With r²SCAN shifted to the HSE06 gap + SOC, we obtain for RbAuZrTe3 in P2_1/m a refractive index n (λ → ∞) of 3.23, an electronic contribution to the dielectric constant of 10.4, a n at 589 nm of 3.53, an optical birefringence (λ → ∞) of 0.625, a Δn at 589 nm of 0.752 and a photon energy hν at the 1 per micron onset of direct absorption of 0.72 eV. With r²SCAN+rVV10, we obtain for InGaBr3 in P21/c a 4p orbital population per Br atom (occupied states) of 5.3 and a DOS-weighted average of E − E_VBM over occupied Br 4p states of -2.45 eV. With PET-OMat-S (machine-learned potential), we obtain for KRb2Ag3BiSb in R3m a lowest optical phonon frequency at Γ (imaginary shown as negative) of 36.48 cm-1. With HSE06, we obtain for (N2O)(SO2F2)2 in P1 a computed Eg (direct) of 7.27 eV. With r2SCAN, we obtain for the (110) surface of SrPbIn2Ge8N14 in P-4 a surface energy per unit area of 1.42 J/m2. Calculations on Sr2RuAlO6 in Fm-3m (biaxial ε∥ = +2%, (001) plane) with BEEF-vdW (remark: not the ground state) yield a total magnetic moment per atom of 0.30 μB per atom. With r2SCAN, we obtain for CrNiPt in Imm2 a closest Cr–Ni contact distance of 2.60 Å and a closest Cr–Pt contact distance of 2.60 Å. With r²SCAN+U, we obtain for Cu2As2O7 in C2/m a computed Eg (direct) of 2.11 eV. With r2SCAN, we obtain for ordered TiCoCuGa0.5Al0.5 in P-4m2 a formation energy from the elements of -0.38 eV per atom. With r2SCAN, we obtain for a (101) slab of Ba3Sc2O7 in I4/mmm (terminated by half a layer of Ba, with O, Ba and O beneath) a WF of 3.87 eV. Calculations on the (01-18) surface of CuPt-ordered In2AsP in R3m (ending in In2AsP over In2AsP, from the bulk band edges) with HSE06 yield an E_vac − E_VBM of 5.31 eV. With r²SCAN + SOC, we obtain for electron transport in Ag2MgSiS4 in I-4 a peak relaxation-time-normalized power factor at 300 K of 2.0 ×10¹⁰ W/(m K² s), a peak relaxation-time-normalized power factor at 600 K of 5.6 ×10¹⁰ W/(m K² s) and a peak relaxation-time-normalized power factor at 900 K of 9.9 ×10¹⁰ W/(m K² s). With PBEsol+DMFT, we obtain for the neutral V_Ti defect (next to 12 Fe and 4 Ti) in Ti3Fe8Al in P3m1 (periodic cell with 36 atoms) a largest local d moment surviving at long times in the paramagnet of 0.997 Bohr magnetons and a maximum instantaneous local moment of a d shell of 2.034 Bohr magnetons. With PBEsol, we obtain for the Zr_La defect in La3Pd2CuAl3 in P31m (sublattice concentration 1/9) a substitution energy of 0.49 eV. With r2SCAN, we obtain for chloromenite (Cu9O2(SeO3)4Cl6) a volume of 16.0 Å³ per atom. Experiment gives it a volume of 16.08 Å³/atom (diffraction). With PBEsol, we obtain for chalcopyrite AgInTe2 (+0.75% strain applied along the [110] axis) (remark: without LO-TO splitting) a maximum zone-center phonon frequency (no LO-TO splitting) of 164 cm-1. Measurements on unstrained AgInTe2 (I-42d) find a highest zone-centre phonon of 168 cm⁻¹ (far-infrared reflectivity).